Simulation summary

| Formula | Symmetry | Case | Theory | Remark | Result | expt. |
|---|---|---|---|---|---|---|
| Ni5Ir | P4/mmm | - | MACE-MPA-0 (machine-learned potential) | - | shear modulus (VRH average) 106.6 GPa; VRH Young's modulus 278.1 GPa; elastic stiffness coefficient c11 387.9 GPa; elastic stiffness coefficient c12 140.5 GPa; elastic stiffness coefficient c13 192.0 GPa; elastic stiffness coefficient c33 309.3 GPa | - |
| tetragonal Co2B | I4/mcm, No. 140 | - | r2SCAN meta-GGA | - | cobalt site moment 1.43 Bohr magnetons; boron site moment -0.07 Bohr magnetons | ordered moment 0.76 μB (tetragonal I4/mcm, for Co, magnetization) |
| tetragonal TiAgPtAl | I-4m2, No. 119 | in the unit cell of TiCoPtAl | DFT-LDA | - | calculated energy gap 0.00 eV | - |
| monoclinic Sr2Zr3O8 | C2/m, No. 12 | nickel-on-zirconium substitution (Ni(Zr)), 4h position, fractional coordinates 0, 0.26, 0.5, optimal growth conditions for forming this defect | r2SCAN with HSE06 band edges | further charges may be stable | formation energy in the -1 charge state with the Fermi level at the valence band maximum 3.87 eV; formation energy in the -2 charge state with the Fermi level at the valence band maximum 6.41 eV | - |
| rhombohedral K2MnGeF6 | R-3, No. 148 | -1% (0001) biaxial strain | DFT (PBEsol) | - | largest atomic spin magnetic moment 4.502 Bohr magnetons; E(ε) − E(0) 1.119 meV/atom; direction-averaged in-plane stress σ_ip (positive for tension) -0.929 GPa | - |
| orthorhombic NaMg2AlF8 | Cmmm, No. 65 | - | r2SCAN meta-GGA | - | electron effective mass m* 0.55 m0 | - |
| Ba2GaHP4O14 | P-1 | holes | r2SCAN with spin–orbit coupling | - | thermopower at 900 K for a doping level of 1e+18 cm⁻³ 808 μV K⁻¹; thermopower at 900 K for a doping level of 1e+19 cm⁻³ 610 μV K⁻¹; thermopower at 900 K for a doping level of 1e+20 cm⁻³ 412 μV K⁻¹; thermopower at 900 K for a doping level of 1e+21 cm⁻³ 213 μV K⁻¹ | - |
| tetragonal B2NP | P-4m2, No. 115 | at 2 GPa | GFN1-xTB (tight binding) | - | wavenumber of the lowest-lying optical phonon at the Brillouin zone centre (negative if imaginary) 387.6 cm^-1 | - |
| CoCr(BO3)2 | R-3 | - | r2SCAN+U | - | separation of the two highest valence bands in the VBM spin channel 0.18 eV | - |
| Rb2Ni2PdS4 | Fmmm | - | r2SCAN meta-GGA | - | average net Bader charge per Rb atom 0.83 e; average net Bader charge per Ni atom 0.50 e; average net Bader charge per Pd atom 0.21 e; average net Bader charge per S atom -0.72 e | - |
| rhombohedral Ga4BAs3Sb2 | R3m, No. 160 | - | r2SCAN meta-GGA | - | mean atomic volume 23.3 Å3/atom | - |
| monoclinic CaCuN | C2/c, No. 15 | - | r2SCAN meta-GGA | - | electron effective mass m* 0.35 m0 | - |
| Ir4Zn2InSn | P4/mmm | - | r2SCAN meta-GGA | - | Drude plasma frequency 5.29 eV; root-mean-square Fermi velocity 9.97 ×10⁵ m/s; resistivity–mean free path product (ρλ) 19.1 ×10⁻¹⁶ Ω m²; smallest principal plasma frequency 5.28 eV; largest principal value of ω_p 5.29 eV; product of resistivity and electron mean free path along the most favourable axis 19.1 ×10⁻¹⁶ Ω m² | - |
| FrK4Br5 | Immm | +2.4% uniaxial strain along [010] | PET-MAD-S 1.6+D3(BJ) (machine-learned potential) | - | E(ε) − E(0) 2.345 meV/atom; tension-positive uniaxial stress 0.752 GPa | - |
| h-ZrRuP | P-62m, No. 189 | - | r2SCAN meta-GGA | - | bulk modulus B_0 224 GPa | - |
| orthorhombic Ba2Mg5Ag5 | Pmmm, No. 47 | - | r2SCAN meta-GGA | - | elastic tensor component C44 18.0 GPa; elastic tensor component C55 26.0 GPa; elastic tensor component C66 22.4 GPa | - |
| PtS2/PtTe2 bilayer | - | - | r2SCAN+rVV10 with HSE06 band edges | - | conduction band offset ΔE_c (positive if lower in PtTe2) -0.190 eV | - |
| hexagonal LiLaBi | P6_3/mmc, No. 194 | - | r2SCAN+rVV10 | - | density of states at the Fermi energy 0.65 per eV per atom | - |
| (2 2 1) monoclinic Ba8PtAu2 surface | C2/m, No. 12 | Au termination above Ba | r2SCAN meta-GGA | - | Δz of surface Au (positive away from the slab center) -0.29 Å | - |
| Nd2Ti2O5S2 | I4/mmm | at 300 K | r2SCAN meta-GGA | - | lattice thermal conductivity 5.1 W/mK; isotopically pure κ_ph 5.1 W/mK; κ_ph with boundary scattering for 100 nm grains 3.9 W/mK; lattice thermal diffusivity 2.3 mm²/s; C_V 2.17 MJ/(m³ K); heat-capacity-weighted mean anharmonic linewidth relative to frequency (%) 3.9 | - |
| orthorhombic Ba(NO3)Cl | Pnma, No. 62 | sulfur-on-chlorine substitution (S(Cl)) | r2SCAN with HSE06 band edges | - | ZPL for capture of a valence-band hole (initial charge state -1) 2.88 eV; E_rel (h⁺ capture at q = -1) 1.02 eV; avg. phonon energy (h⁺ capture at q = -1) 29 meV; Huang–Rhys factor (lower bound) for hole capture in the -1 charge state 35.8; classical barrier height E_b for nonradiative h⁺ capture at q = -1 0.84 eV; PL peak position for radiative hole capture by the -1 charge state 1.85 eV | - |
| monoclinic Tl2NdSmSe4 | P2/m, No. 10 | - | r2SCAN+rVV10 shifted to the HSE06 gap | - | static index of refraction (electronic only) 2.73; optical dielectric constant 7.48; refractive index at 589 nm 3.00; static electronic birefringence 0.048; optical birefringence at 589 nm 0.062; energy at which direct absorption first reaches 1 per micrometre 2.66 eV | - |
| O66.67Zr33.33 glass | - | titanium interstitial (Ti(i)), averaged over sites | HSE06 hybrid DFT | this method failed its lab check; a learned potential made the glass; only 3 of 6 sites gave a value | defect U_eff, charge state +1 0.21 eV | - |
| Sr2VO(AsO4)2 | Cc | (010) surface, ending in 2 O over Sr and As | r2SCAN+U | - | E_CBM − E_SS (lowest unoccupied surface state) 0.21 eV; scalar surface stress ½ Tr f (positive if tensile) 0.8 N/m | - |